DFT results

[SevenNet-0 (machine-learned potential)] Zr2AuAg [P4mm]: lowest optical phonon at the zone centre (negative if imaginary) = 84.57 cm⁻¹
[r²SCAN] TaRu [P4/mmm], (100) surface, ending in half a plane of Ru over Ta: outer atoms move out from slab middle (Ru) = -0.29 Å
[GGA-PBEsol] scandium bismuth sulfide (ScBiS₂) [C2/c], -1.6% [010] uniaxial strain: lattice constant a = 16.87 Å, lattice constant b = 3.578 Å, lattice constant c = 6.339 Å, density = 5.568 g/cm³, mean distance to the nearest neighbour = 2.582 Å, shortest distance from Bi to its first shell of neighbours = 2.756 Å
[HSE] monoclinic HfO₂ [P2₁/c], Ba–F complex (BaHf–FO) (remark: the host may rearrange around Ba_Hf–F_O(+2); a lower state of Ba_Hf–F_O(+2) may be missing; shallow levels aren't counted): highest stable charge = 2 e
[HSE] vanadium iridium nitride (V₃IrN) [Pm-3m], lattice fixed to that of Fe₃IrN: computed band gap = 0.00 eV
[r2SCAN+rVV10] sodium calcium cadmium antimonide (Na₂CaCdSb₂) [Pmc2₁]: energy above hull = 0.0 meV/atom, cohesive energy = 2.64 eV/atom, density = 4.45 g/cm³, formation energy with spin-orbit coupling = -0.740 eV/atom
[r2SCAN+rVV10] silver iridium fluoride (Ag₂IrF₈) [C2/m]: states at the Fermi level = 0.44 per eV per atom
[r2SCAN+rVV10] yttrium gold telluride (Y₄AuTe₃) [Cmmm], (201) facet: surface energy = 0.72 J/m²
[r²SCAN] non-crystalline Fe-Si (35 at.% Si, balance Fe) (remark: a learned potential made the glass): harmonic heat capacity (500 K) = 0.517 J/(g K), harmonic heat capacity (600 K) = 0.524 J/(g K)
[r²SCAN] palladium gallium arsenide (Pd₈GaAs₂) [Immm]: elastic constant (C44) = 39.8 GPa, elastic constant (C55) = 66.5 GPa, elastic constant (C66) = 53.2 GPa
[r2SCAN+U] CsSrCrO4 [P21/m]: electron mass (along b) = 3.3 m_e, electron mass (along a) = 3.9 m_e, electron mass (normal to the ab plane) = 22 m_e
[HSE] CuSe₂Br [P2₁/c]: computed layer band gap = 1.80 eV
[HSE] RbKNiBr4 [P21/m]: computed least direct gap = 3.46 eV
[r2SCAN+rVV10 shifted to the HSE06 gap] barium tin telluride (BaSn₅Te₆) [C2/m]: refractive index at 589 nm (at 29° from c) = 4.14, refractive index at 589 nm (at 49° from a) = 5.62, refractive index at 589 nm (along b) = 5.62
[r2SCAN+U] lithium iron gallium fluoride (LiFeGaF₆) [P4₂nm]: field gradient Vzz (Li) = -0.062 ×10²¹ V/m², field gradient's asymmetry (Li) = 0.42, quadrupole coupling size (Li) = 0.060 MHz, highest NQR line (Li) = 0.031 MHz, field gradient Vzz (Fe) = 18.9 ×10²¹ V/m², field gradient's asymmetry (Fe) = 0.17
[r²SCAN] hafnium iron silicide (Hf₆Fe₁₆Si₇) [Fm-3m]: states at the Fermi level per eV per atom of its element (Hf 5d) = 0.67, states at the Fermi level per eV per atom of its element (Fe 3d) = 0.81, states at the Fermi level per eV per atom of its element (Si 3p) = 0.16
[r2SCAN+rVV10] Cs2SnI6 [Fm-3m]: distance to the next valence band = 0.00 eV
[r2SCAN+rVV10] C49 ZrSi₂(001)/tetragonal BaTe₂(100): shortest distance across = 2.69 Å, interface dipole = -0.12 eV
[r²SCAN] Pd3CuZn [Cmcm]: resistivity times mean free path along worst axis = 14.7 ×10⁻¹⁶ Ω m²
[r2SCAN with HSE06 band edges] beta-AgVO₃ [Cm], C substitutional on O (C_O), crystallographic site 2a located at 0.43, 0, 0.85: emission width at 300 K (electron capture at charge +2) = 0.42 eV
[r2SCAN shifted to the HSE06 gap] lithium holmium erbium selenide (Li₃HoEr₂Se₆) [C2/m]: refractive index at 589 nm (perpendicular to the ab plane) = 2.52, refractive index at 589 nm (along b) = 2.67, refractive index at 589 nm (along a) = 2.67
[PBEsol+DMFT at 600 K with a fixed double counting, paramagnetic] Ti4Mo2Mn7 [R-3m], double counting: fixed, bands: pbesol, kelvin: 600: paramagnet's gap by DMFT = 0.0 eV, mass enhancement by DMFT = 1.43, electronic heat capacity coefficient γ by DMFT, per formula unit = 69.6 mJ/(mol K²), paramagnet's largest lasting local moment along one axis by DMFT = 0.45 μB, largest instantaneous local moment along one axis by DMFT = 2.03 μB
[r²SCAN] Mg₃PN [Pnma]: field gradient Vzz (P) = -0.37 ×10²¹ V/m², field gradient's asymmetry (P) = 0.89, field gradient Vzz (N) = -0.59 ×10²¹ V/m², field gradient's asymmetry (N) = 0.51, quadrupole coupling size (N) = 0.291 MHz, highest NQR line (N) = 0.256 MHz
[r²SCAN] calcium gold silicide (CaAuSi) [P6₃/mmc]: computed band gap with spin-orbit coupling = 0.00 eV
[r²SCAN] lead technetium oxide (PbTcO₃) [I4/mcm], (114) facet, on: cation: adsorption energy of CO on a metal or metalloid ion = -1.30 eV, adsorption energy of H2O on a metal or metalloid ion = -0.84 eV, adsorption energy of CO on a metal or metalloid ion less that of H2O = -0.46 eV
[r²SCAN] potassium iron sulfide (KFeS₂) [C2/c]: volume = 25.0 Å³ per atom [experimental value: volume = 24.80 Å³/atom (diffraction)]
[r²SCAN] MgHfZr intermetallic [P4/nmm]: shear modulus = 37.9 GPa, Young's modulus = 96.7 GPa, Poisson ratio = 0.28, density = 7.20 g/cm³, hydrostatic bulk modulus = 71.5 GPa, universal anisotropy index = 1.2
[WC] TiCoAl intermetallic [I4mm], -1.5% strain along the [001] axis, no transverse cell relaxation: density of states within about 0.2 eV of the Fermi level = 0.955 states/eV per atom, mean Fermi velocity = 2.219 10⁵ m/s
[rVV10] ZrS₂Br₂ [P-1], 2D form, 4L: cleavage energy = 0.29 J/m²
[HSE] LiFeSi₂O₆ pyroxene(110) [C2/c], 12.6 Å slab (remark: not the ground state): surface electron affinity = 4.49 eV
[r²SCAN] Mg₄Ag₃Au intermetallic [R-3m]: volume = 17.8 Å³ per atom
[r²SCAN] Sc₂O₂S [P6₃/mmc]: Debye mean of the sound speeds = 4.96 km/s, highest sound speed in any direction = 8.32 km/s, lowest sound speed in any direction = 4.09 km/s, acoustic impedance of a polycrystal = 30.8 MRayl, least lattice thermal conductivity at 300 K by Cahill's model = 1.29 W/(m K)